r2SCAN+D4 gives Bi₁₁Sb (Pm) a V/N of 35.6 Å3/atom.
r²SCAN predicts that NaYSi₂N₄ (I4̄) has a V/N of 11.6 Å3/atom.
r2SCAN+rVV10 gives CrI₂ (Pbcn) a V/N of 31.2 Å3/atom. As measured, CrI2 (Cmc21) has a volume of 33.43 Å³/atom (diffraction).
r²SCAN predicts that Al₃CrV₂O₁₂ (C2/m) has a V/N of 10.5 Å3/atom.
r²SCAN predicts that UCuAs₂ (P4/nmm) has a V/N of 19.0 Å3/atom.
MACE-MPA-0 (machine-learned potential) predicts that Al₂Rh (P4/mmm) has a V/N of 16.8 Å3/atom.
PET-OMAD-S+D3(BJ) (machine-learned potential) gives ordered Cd₀.₂Zn₀.₈S₀.₂Se₀.₈ (Imm2) a V/N of 22.1 Å3/atom.
r²SCAN gives LaBiWO₆ (Pc) a V/N of 14.0 Å3/atom.
PBEsol gives PdAs (P6₃/mmc) a V/N of 17.1 Å3/atom.
WC predicts that SrAg₅ (P6/mmm) has a V/N of 21.1 Å3/atom. As measured, it has a volume of 21.29 Å³/atom (diffraction).
r²SCAN predicts that Tl₄BSe₃Br (R3m) has a V/N of 31.3 Å3/atom.
optB88-vdW predicts that YAl2 (Fd-3m) has a V/N of 20.3 Å3/atom.
r2SCAN+U+rVV10 predicts that SrCaFe2O4 (P4/mmm) has a V/N of 13.0 Å3/atom.
GFN1-xTB (tight binding) gives hcp Ag (P63/mmc) a V/N of 18.9 Å3/atom. When Ag (P63/mmc) is measured, the volume is 17.81 Å³/atom (diffraction).
r2SCAN+rVV10 predicts that Ba2CuHgO4 (P4/mmm) has a V/N of 17.9 Å3/atom.
r²SCAN gives ordered Cd₀.₅Zn₀.₅S (P3m1) a V/N of 22.4 Å3/atom.
r2SCAN+rVV10 predicts that Bi2CuO2I3 (C2221) has a V/N of 24.7 Å3/atom.
rev-vdW-DF2 predicts that In₂NP (P3m1) has a V/N of 20.6 Å3/atom.
LDA predicts that NaAgSc₂Se₄ (P4/mmm) has a V/N of 20.1 Å3/atom.
r²SCAN predicts that Ti₄Mn₆NiSi (P3̄m1) has a V/N of 14.3 Å3/atom.
PBEsol gives CdCS₃ (R3̄c) a V/N of 19.6 Å3/atom.
r2SCAN+U gives Ba₂CoGeO₆ (C2) a V/N of 13.7 Å3/atom.
r²SCAN gives orthorhombic perovskite ErRhO₃ a V/N of 11.1 Å3/atom.
r²SCAN predicts that PtB2 (R-3m) has a V/N of 10.5 Å3/atom.